Simulation summary

r2SCAN with HSE06 band edges predicts that Ho on the Ag site in rhombohedral AgNO$_{3}$ [R3c] (remark: further charges may be stable) has a no-phonon line energy for hole trapping by the defect in charge state +1 of 1.83 eV, a Franck-Condon shift d$_{FC}$ for capture of a hole by a center of charge +1 of 1.35 eV, an average phonon energy ⟨ħω⟩ for hole trapping at a defect of charge +1 of 63 meV and a classical energy barrier for hole capture by multiphonon emission at charge +1 of 0.04 eV.
r2SCAN meta-GGA predicts that Ga$_3$Zr$_4$Ge [Pmm2, No. 25] (remark: metallic, and in good metals electrons carry most of the heat) has a Pugh's ratio B/G of 1.57, a longitudinal sound velocity v$_L$ of 5.75 km s⁻¹, a S-wave velocity V$_S$ of 3.38 km s⁻¹, a Debye sound velocity v$_D$ of 3.74 km s⁻¹, a Debye temperature T$_D$ of 417 K and a theoretical minimum κ$_L$ of 0.97 W/(m K).
r2SCAN meta-GGA gives Ir$_3$Co$_5$ [C2/c, No. 15] a N(E$_F$) of 0.90 per eV per atom.
r2SCAN+U gives Sr2CoSi2O7 [P-421m] (at 300 K) a κ$_L$ along a in a single 100 nm grain of 1.7 W/(m K), a phonon thermal conductivity in the b direction inside one 100 nm grain of 1.7 W/(m K) and a c-axis lattice thermal conductivity of a single 100 nm grain of 1.5 W/(m K).
r2SCAN with HSE06 band edges gives $\mathrm{Si_{i}}$ in monoclinic La$_2$SiO$_5$ (remark: further charges may be stable) a charge-state transition level (−2/−4) referenced to the VBM of 5.65 eV and a charge-state transition level (−2/−4) under the CBM of 0.59 eV.
HSE06 hybrid DFT gives CdTeF$_6$ [R$\bar{3}$, No. 148] a computed minimum direct band gap of 5.02 eV, a computed band gap with SOC of 4.46 eV and a computed direct band gap with SOC of 4.95 eV.
r2SCAN meta-GGA gives Rh$_6$CaSi$_3$As [P$\bar{6}$m2, No. 187] a ΔH$_f$ of -0.86 eV atom⁻¹.
r2SCAN meta-GGA predicts that La4ZrN5 [I4] has a Drude plasma frequency of 2.77 eV, a v$_F$,rms of 4.95 ×10⁵ m/s, a ρ$_0$ × λ of 32.7 ×10⁻¹⁶ Ω m², a lowest plasma frequency ω$_p$ of 2.56 eV, a maximum plasma frequency of 3.16 eV and a ρλ product along the best axis of 24.4 ×10⁻¹⁶ Ω m².
r2SCAN+U gives Pt$_2$CuNa$_2$O$_6$ [C2/m, No. 12] a mean net atomic charge of Na from Bader analysis of 0.88 e, a mean net atomic charge of Cu from Bader analysis of 1.20 e, a mean net atomic charge of Pt from Bader analysis of 1.55 e and a mean net atomic charge of O from Bader analysis of -1.01 e.
r2SCAN meta-GGA predicts that Al$_7$Mg$_2$(0001) surface [P$\bar{3}$1m, No. 162] has a surface formation energy of 0.75 J/m^2.
r2SCAN+rVV10 gives Cs$_2$S$_2$ [Immm, No. 71] (remark: without LO-TO splitting) a highest optical phonon frequency at Γ of 486 cm^-1.
HSE06 hybrid DFT predicts that Ag$_2$Au [C2/m, No. 12] (ε$_{biax}$ = -0.75% in the (001) plane) has a computed bandgap energy of 0.00 eV.
r2SCAN+rVV10 gives CaCl2·2H2O [Pbcn] an energy above the convex hull of 18 meV/atom, a cohesive energy per atom of 3.87 eV atom⁻¹ and a mass per unit volume of 1.93 g cm⁻³. In experiments on it, the density is 1.85 g/cm³ (298 K).
r2SCAN meta-GGA predicts that SnBiF$_5$ [C2/c, No. 15] has a computed minimum direct band gap of 3.59 eV and a computed band gap with SOC of 2.72 eV.
r2SCAN meta-GGA predicts that Zn$_3$Rh$_4$Ti [P4/mmm, No. 123] (remark: metallic, and in good metals electrons carry most of the heat) has a Pugh's ratio B/G of 2.37, a longitudinal sound velocity v$_L$ of 5.63 km s⁻¹, a S-wave velocity V$_S$ of 2.93 km s⁻¹, a Debye sound velocity v$_D$ of 3.28 km s⁻¹, a Debye temperature T$_D$ of 409 K and a theoretical minimum κ$_L$ of 1.1 W/(m K).
r2SCAN meta-GGA predicts that Mg$_5$La$_2$Ca [I4/mmm, No. 139] has an ε$_2$^inter(0.5 eV) of 99, an ε$_2$^inter(0.75 eV) of 50, an ε$_2$^inter(1 eV) of 33, an ε$_2$^inter(1.25 eV) of 27, an ε$_2$^inter(1.5 eV) of 23 and an ε$_2$^inter(2 eV) of 19.
r2SCAN+rVV10 predicts that TaTe$_4$(100)/GaAs(110) has a shortest interatomic distance across the interface of 2.68 angstrom and a dipole potential step across the interface of 0.39 eV.
r2SCAN meta-GGA predicts that 10H-SiC [P3m1, No. 156] ([0001] axis strained uniaxially by +0.5%) has a lowest zone-center optical phonon frequency (negative if imaginary) of 93.68 cm^-1, a relative permittivity ε$_r$ (electronic contribution, averaged over directions) of 6.625, a n$_∞$ (orientational average) of 2.574 and an optical anisotropy Δn (n$_e$ − n$_o$) of 0.051. As measured, unstrained SiC (6-layer polytype, P63mc) has a size of the birefringence of 0.043 (at 589 nm, Thibault's sodium-light value). As measured, unstrained SiC (F-43m) has an electronic permittivity of 6.52. As measured, unstrained SiC (phase not stated) has a refractive index of 2.67 (at 589 nm).
PET-MAD-S 1.6 (machine-learned potential) gives Al$_2$NbHf$_3$C$_2$ [P3m1, No. 156] an elastic constant C$_{44}$ of 122.5 GPa, a ν$_{VRH}$ of 0.185, a v$_L$ (polycrystal) of 5.595 km s⁻¹, an isotropic aggregate V$_S$ of 3.476 km s⁻¹ and a θ$_D$^el of 454.1 K.
r2SCAN meta-GGA predicts that Al$_7$Pd$_4$Ba$_3$ [C2/m, No. 12] has a spectral width of the indefinite-permittivity range of 0.00 eV and an average interband ε₂ between 800 and 2500 nm of 37.
MS2 predicts that GaCu$_2$AuS$_4$ [I$\bar{4}$2m, No. 121] has a R at 589 nm of 2.917 %, a 589 nm refractive index of 1.292, an extinction coefficient κ (λ = 589 nm) of 0.264, a 193 nm refractive index of 2.122 and an extinction coefficient κ (λ = 193 nm) of 1.412.
r2SCAN meta-GGA gives Li3CuAl4Si8O24 [P2] a mass per unit volume of 3.39 g cm⁻³, an E$_{compound}$ − E$_{competing}$ phases of 32 meV/atom and a cohesive energy per atom of 6.14 eV atom⁻¹.
r2SCAN+rVV10 predicts that ThPdBaTe$_3$ [Cmcm, No. 63] has an average volume per atom of 31.8 Å³/atom.
PET-MAD-S 1.6 (machine-learned potential) gives ZrHfGe$_2$O$_8$ [I$\bar{4}$m2, No. 119] (remark: without LO-TO splitting) a highest optical phonon frequency at Γ of 912 cm^-1.